Simulation summary

With DD-r²SCANH with spin-orbit coupling, we obtain for Zn<sub>3</sub>TeS<sub>2</sub> (space group Cc, #9) a calculated band gap of 2.95 eV. With PBEsol+DMFT, we obtain for copper(I) tetracyanoborate (space group P-43m, #215) a calculated band gap of 5.55 eV. With DFT-HSE06, we obtain for the lithium palladium chloride Li<sub>2</sub>PdCl<sub>5</sub> (space group Cmcm, #63) a calculated band gap of 0.00 eV. With DFT-HSE06, we obtain for the barium magnesium gold arsenide BaMgAu<sub>2</sub>As<sub>2</sub> (space group P-3m1, #164) a calculated band gap of 0.00 eV. With r²SCANh, we obtain for Zn<sub>3</sub>Cd<sub>12</sub>GeS<sub>16</sub> (space group I-43m, #217) a calculated band gap of 1.68 eV. Calculations on the lanthanum oxide LaO<sub>2</sub> (space group Cmcm, #63) with DFT-r2SCAN yield a calculated band gap of 0.00 eV. Calculations on Nb<sub>3</sub>O<sub>7</sub>F (space group Cmmm, #65) with DFT-r2SCAN yield a calculated band gap of 1.27 eV. When it is measured, the band gap is 3.39 eV (powder, UV-Vis diffuse reflectance). Calculations on chalcopyrite zinc tin arsenide ((001)-plane biaxial strain: -1%) with GW (G0W0@HSE06) yield a calculated band gap of 0.79 eV. When unstrained ZnSnAs2 (chalcopyrite, I-42d) is measured, the band gap is 0.73 eV (300 K). With DFT-r2SCAN, we obtain for the manganese gallium germanide MnGaGe (space group P4/nmm, #129) (uniaxial strain ε = -1.6% along [100]) a calculated band gap of 0.00 eV. Calculations on BaAl(BO3)F2 (space group P-62c) with DFT-HSE06 yield a calculated band gap of 8.30 eV. When it is measured, the optical gap is 7.52 eV (UV absorption edge). Calculations on Gd3Y13O24 (space group P1) with DFT-r2SCAN yield a calculated band gap of 4.41 eV. Calculations on Y3Sc3Ga2N8 (space group R3m) with DFT-HSE06 yield a calculated band gap of 1.31 eV. With DFT-HSE06, we obtain for the rubidium sodium dysprosium fluoride Rb<sub>2</sub>NaDyF<sub>6</sub> (space group Fm-3m, #225) (remark: 4f levels left out) a calculated band gap of 8.81 eV. Calculations on Ti<sub>2</sub>CB (space group P-3m1, #164) with DFT-r2SCAN yield a calculated band gap of 0.00 eV. Calculations on stibiotantalite (TaSbO<sub>4</sub>) with DFT-HSE06 yield a calculated band gap of 4.16 eV. Experimentally, it has a band gap of 3.7 eV (powder, diffuse reflectance). Calculations on the beryllium mercury zinc telluride BeHg<sub>2</sub>ZnTe<sub>4</sub> (space group P-4m2, #115) with DFT-HSE06 yield a calculated band gap of 1.18 eV.